- rhombohedral NaMgCl3 (space group R-3): r2SCAN+rVV10 ΔEf -2.19 eV/atom
- HfMoO4(TeO3) (space group P3m1): r2SCAN+D4 ΔEf -2.28 eV/atom
- orthorhombic Mo2ReAl2Si4 (space group C222): PBEsol ΔEf -0.52 eV/atom
- tetragonal CsHgCl (space group P4/nmm): HSE06 ΔEf -1.26 eV/atom
- hexagonal NbNi5Ga4 (space group P63/mmc): r2SCAN ΔEf -0.37 eV/atom
- Li3Ni4MnO8 (space group P1): r2SCAN ΔEf -1.66 eV/atom
- tetragonal titanium diantimonide (space group I4/mcm): PBEsol ΔEf -0.47 eV/atom
- SnBr2 (space group Pmn21): rVV10 ΔEf -0.79 eV/atom; vs measured: SnBr2 (Pnma): formation enthalpy -61.4 kcal/mol, or -0.888 eV/atom (298 K)
- tetragonal MnFeAs: r2SCAN+rVV10 ΔEf -0.30 eV/atom
- TaN (space group P-62m): MS2 (remark: doubtful: it includes the strain energy of another functional's geometry) ΔEf -1.22 eV/atom; vs measured: TaN (phase not stated): formation enthalpy -58.2 kcal/mol (298 K)
- trigonal TiNbGe (space group P3m1): r2SCAN ΔEf -0.07 eV/atom
- trigonal Au2CuIn (space group P3m1): LDA ΔEf 0.04 eV/atom
- cubic Ba2RuTaO6 (space group Fm-3m): PBEsol ΔEf -2.61 eV/atom
- PbBi2Nb2O9 (space group I4/mmm): r2SCAN ΔEf -2.13 eV/atom
- trigonal Pt2Al3 (space group P-3m1): PBEsol ΔEf -1.00 eV/atom; vs measured: formation enthalpy -475 kJ/mol (quoted from the de Boer and Pretorius compilations)
- orthorhombic GeOsS (space group Pmn21): PBEsol ΔEf -0.33 eV/atom
- tetragonal CaPbZr2O6 (space group P4/mmm): r2SCAN ΔEf -3.03 eV/atom
- monoclinic silver(I) selenite (space group Cm): rev-vdW-DF2 ΔEf -0.47 eV/atom; vs measured: Ag2SeO3 (P21/c): formation enthalpy -87.3 kcal/mol, or -0.631 eV/atom (298 K)
- tetragonal gadolinium sulfofluoride (space group P4/nmm): r2SCAN ΔEf -3.31 eV/atom
- tetragonal ZrSnGe (space group P4/nmm): r2SCAN+rVV10 ΔEf -0.43 eV/atom
- trigonal BaBi2O6 (space group P-31m): r2SCANh ΔEf -1.46 eV/atom
- rhombohedral Hf2CO (space group R3m): SevenNet-0 (machine-learned potential) (remark: doubtful: it relaxed to a cell whose proportions differ from the given one's by over 8%) ΔEf -1.51 eV/atom
- monoclinic Sn5Si7 (space group Cm): PBE (remark: doubtful: it includes the strain energy of another functional's geometry) ΔEf 0.16 eV/atom
- Ti2H3 (space group P-4m2): PBEsol ΔEf -0.52 eV/atom; vs measured: TiH1.5 (alloy, Fm-3m): formation enthalpy -98.39 kJ/mol, or -0.4079 eV/atom (reaction calorimetry with H2 gas at 323 K)
- cubic Ca2TlGa (space group Fm-3m): PBE ΔEf -0.43 eV/atom
- chalcopyrite silver indium diselenide: PBEsol ΔEf -0.37 eV/atom; vs measured: formation enthalpy -0.6265 eV/atom
- rhombohedral YbNiH6 (space group R-3m): r2SCAN ΔEf -0.24 eV/atom
- double perovskite strontium copper tungstate: r2SCAN+U ΔEf -2.50 eV/atom
- orthorhombic LaThB2N2 (space group Amm2): r2SCAN ΔEf -1.29 eV/atom
- orthorhombic BaSn (space group Cmcm): optB88-vdW ΔEf -0.74 eV/atom
- orthorhombic BaSiN2 (space group Cmce): PBE ΔEf -1.18 eV/atom
- tetragonal Na5Te3 (space group I4/m): r2SCAN ΔEf -1.03 eV/atom